DFT results

Formula & Space group & Theory & Estimated Ce³⁺ 5d→4f emission energy [eV] \\
\hline
orthorhombic Cs$_2$AcF$_5$ & Pnma, orthorhombic & an estimate of Ce³⁺'s light (PBEsol ΔSCF and a learned potential's force constants, scaled to measurement) & 3.96 \\
tetragonal Ba$_2$ZnF$_6$ & I4/mmm, tetragonal & an estimate of Ce³⁺'s light (r²SCAN+U ΔSCF and a learned potential's force constants, scaled to measurement) & 3.58 \\